Within r2SCAN+rVV10, AlIn2AgAs2Te2 (space group P-4m2, no. 115) is found to have a shear modulus μ of 20 GPa and a Young's modulus (Y) of 55 GPa.
Pd2Se3S (space group C2/m) was studied in r2SCAN+rVV10, where its shortest Pd–S distance equals 2.42 Å and its shortest Pd–Se distance equals 2.51 Å.
Within r2SCAN, Hf on In's site next to a vacancy of Ga in InGaZnO4 (space group P2/m) (an ordered alloy) (remark: the host may rearrange around Hf_In–v_Ga(+1); Hf_In–v_Ga can rearrange into a lower defect) is found to have a metastable (+/0) thermodynamic transition level above the valence band edge of 0.07 eV.
Within r2SCAN, Np2CrNa3N6 (space group C2/m, no. 12) is found to have a number of electrons in occupied 3d states per Cr atom of 4.4, a VBM-referenced center of mass of the occupied Cr 3d partial DOS of -2.03 eV, a number of electrons in occupied 6d states per Np atom of 1.8, a VBM-referenced center of mass of the occupied Np 6d partial DOS of -3.55 eV, a number of electrons in occupied 5f states per Np atom of 3.8 and a VBM-referenced center of mass of the occupied Np 5f partial DOS of -1.48 eV.
ordered In0.5Ga0.5Se0.5Te0.5 (space group P3m1, no. 156) (biaxially strained by -1.5% in the (0001) plane) was studied in r2SCAN+D4+SOC, where its strain energy equals 3.748 meV/atom and its mean biaxial stress (tension positive) equals -1.360 GPa.
HgSnSe2 (space group P4/mmm) was studied in PBEsol, where its electronic DOS in a window of about ±0.2 eV centered on the Fermi energy equals 0.258 states/eV per atom, its avg. Fermi velocity v_F equals 7.983 10⁵ m/s, its arithmetic mean of the Voigt and Reuss shear moduli equals 23.06 GPa, its isotropic Young's modulus in the Voigt–Reuss–Hill (VRH) scheme equals 61.61 GPa, its elastic modulus C11 equals 91.21 GPa and its elastic modulus C12 equals 61.60 GPa.
BiI3 (space group P-31m, no. 162) was studied in r2SCAN+SOC (remark: The undoped crystal's own electrons and holes change the coefficient by 10 μV/K or more up to 10¹⁸ per cm³ at 900 K, and the second set's often at heavier doping and lower temperature too. Those values hang on the gap, and on giving electrons and holes the same relaxation time. r2SCAN usually makes a gap too narrow. HSE06 gives these bands a gap of 1.53 eV), where its Seebeck coefficient S of the undoped material at 900 K equals -508 μV K⁻¹.
Hf2B (space group R-3m, no. 166) was studied in LDA, where its theoretical band-gap energy equals 0.0 eV.
Within r2SCAN with HSE06 band edges, a Sn interstitial (Sn(i)) in Nb2SnO6 (space group C2/c, no. 15) (remark: further charges may be stable) is found to have a zero-phonon line (ZPL) for hole capture at q = +2 of 1.46 eV, a lattice reorganization energy λ (h⁺ capture, initial q = +2) of 0.45 eV, an average phonon energy for hole capture in charge state +2 of 54 meV, a Huang–Rhys factor S (lower bound, hole capture, q = +2) of 8.3 and an emission peak energy for radiative hole capture in charge state +2 of 1.00 eV.
Au5Ag6Pt (space group C2/m, no. 12) was studied in r2SCAN, where its reflectivity for light of wavelength 450 nm equals 50 %, its reflectivity for light of wavelength 550 nm equals 63 %, its reflectivity for light of wavelength 633 nm equals 72 % and its reflectivity for light of wavelength 650 nm equals 73 %.
Holes in Al2C3N6 (space group R-3c, no. 167) was studied in r2SCAN+SOC, where its thermoelectric power (TEP) at 600 K with doping of 1e+18 per cubic centimetre equals 790 μV K⁻¹, its thermoelectric power (TEP) at 600 K with doping of 1e+19 per cubic centimetre equals 592 μV K⁻¹, its thermoelectric power (TEP) at 600 K with doping of 1e+20 per cubic centimetre equals 394 μV K⁻¹ and its thermoelectric power (TEP) at 600 K with doping of 1e+21 per cubic centimetre equals 200 μV K⁻¹.
Within SCAN, cubic V2MnO4 is found to have a mass per unit volume of 4.84 g/cm³. In experiments on it, the density is 4.74 g/cm³ (cubic spinel, X-ray density).
Within Boltzmann equation in PET-MAD, on a structure that the potential relaxed and DFT didn't, Al2ZnO4 (space group Fd-3m, no. 227) (temperature: 300) is found to have an off-diagonal share of the lattice thermal conductivity at 300 K in an MLIP-based BTE calculation of 3.44 %, a four-phonon scattering fraction for heat-carrying phonons at 300 K (BTE, MLIP) of 2.5 %, a phonon MFP at 50% of cumulative κ_L at 300 K from the Boltzmann transport equation with an MLIP of 82.9 nm, a phonon thermal conductivity along a at 300 K from the BTE with MLIP force constants of 25.80 W/m-K, a BTE-calculated LTC along the b axis at 300 K using a machine-learning force field (MLFF) of 25.80 W/m-K and a c-axis κ_lat at 300 K from Boltzmann transport with a machine-learned force field of 25.80 W/m-K. Measurements on Al2ZnO4 (Fd-3m) find a thermal conductivity of 27.3 W/(m K) (ceramic, 97.0% dense, xenon flash).
Within GW (G₀W₀@r2SCAN), BeTe (space group F-43m) is found to have a theoretical band-gap energy of 3.3 eV. Experiment gives it a band gap of 2.8 eV (zinc blende, 300 K, indirect, optical reflection).
Within r2SCAN+rVV10, Ru (0001) (P63/mmc) on MgPd (111) (Pm-3m), coincidence cell 2 is found to have a work of separation of 3.26 J/m^2, a shortest interatomic distance across the interface of 2.67 Å and a contact potential difference Φ(Ru) − Φ(MgPd) of 0.863 eV.
Within r2SCAN, SnGa2 (space group Fd-3m, no. 227) is found to have an orbital-resolved DOS at E_F for Ga 4s (eV⁻¹ per Ga atom) of 0.12, an orbital-resolved DOS at E_F for Ga 4p (eV⁻¹ per Ga atom) of 0.28, an orbital-resolved DOS at E_F for Sn 5s (eV⁻¹ per Sn atom) of 0.093 and an orbital-resolved DOS at E_F for Sn 5p (eV⁻¹ per Sn atom) of 0.41.
Within r2SCAN, TiTaNiAu (space group P4mm) is found to have an imaginary part of the interband dielectric function at 3 eV of 19 and an imaginary part of the interband dielectric function at 5 eV of 9.0.
Within r2SCAN+rVV10 with HSE06 band edges, interstitial H in orthorhombic SiP (space group Cmc21) (in the growth that favours it most) is found to have a formation energy at the VBM for charge state +1 of 0.38 eV and a formation energy at the VBM for charge state -1 of 2.96 eV.
Within MACE-MPA-0 (machine-learned potential), Ba3SrAu2O (space group Cmmm) is found to have an enthalpy of formation of -1.1 eV per atom.
Within r2SCAN, CuRhZrY (space group F-43m, no. 216) is found to have a plasma energy of 4.71 eV, a root-mean-square Fermi velocity of 4.61 ×10⁵ m/s and a product of resistivity and mean free path of 10.6 ×10⁻¹⁶ Ω m².
Within r2SCAN+U, FePbO3 (space group R-3, no. 148) is found to have a site-projected magnetic moment of Pb of -0.09 μ_B and a site-projected magnetic moment of Fe of 3.92 μ_B. As measured, FePbO3 (charge-ordered orthorhombic perovskite superstructure, Cmcm) has an ordered moment of 3.8 μB (for Fe, 2 K, neutron powder diffraction).
Within r2SCAN, AgCu3 (space group C2/m, no. 12) is found to have a number of electrons in occupied 3d states per Cu atom of 9.8, an E_F-referenced center of mass of the occupied Cu 3d partial DOS of -2.86 eV, a number of electrons in occupied 4d states per Ag atom of 9.8 and an E_F-referenced center of mass of the occupied Ag 4d partial DOS of -5.11 eV.
ordered Ga0.875Al0.125Se0.625S0.375 (space group P3m1, no. 156) (biaxially strained by +2.25% in the (0001) plane) was studied in PBE0, where its theoretical lowest direct band-gap energy E_dir equals 2.324 eV.
Within r2SCAN+rVV10, the Mössbauer signal from 193Ir nuclei in IrTaSe4 (space group Pmn21, no. 31) is found to have a mean IS (vs. metallic Ir) of -0.53 mm/s.